Simulation summary

When 4H-GaSe (+2% uniaxial deformation along [11-20]) is calculated with GW (G0W0@PBEsol), the calculated band gap is 1.63 eV. Experiment gives GaSe (P63mc) a band gap of 3.5 eV (film, 1 layer, 77 K, scanning tunnelling spectroscopy).

When BaSr₂Sb₂ (space group P-3m1) is calculated with r²SCAN (remark: doubtful: two programs disagree under PBEsol), the calculated band gap is 1.49 eV.

We ran r2SCAN+rVV10 on K2TbYTe4 (space group P2/m) (remark: 4f levels left out) and found that its calculated band gap is 1.56 eV.

When NaAuO₂ (space group Cmcm) is calculated with HSE06, the calculated band gap is 2.81 eV.

When Sn₃Si₂ (space group I4₁/amd) is calculated with HISS (remark: doubtful), the calculated band gap is 0.51 eV.

When TaNb4Mo (space group Cmmm) is calculated with LDA, the calculated band gap is 0.00 eV.

When TaSiGe (space group P3₁12) is calculated with HSE06, the calculated band gap is 0.00 eV. When TaSiGe (phase not stated) is measured, the band gap is 0 eV (metallic, no gap).

We ran DD-RSH-CAM with spin-orbit coupling on BeAl2GeN4 (space group I-42m) and found that its calculated band gap is 5.35 eV.

We ran HISS on Y2Sc2Se3S (space group Pm) and found that its calculated band gap is 0.00 eV.

We ran PBEsol on MgLaPtGe₂ (space group I-4m2) and found that its calculated band gap is 0.00 eV.

When Co₂Zr₂TaN₅ (space group Cm) is calculated with r²SCAN, the calculated band gap is 0.49 eV.

We ran HSE06 on a Zr₂PtSi₂Ge(100) slab (space group Pmn2₁) (slab thickness = 6.0 Å) and found that its calculated band gap is 0.00 eV.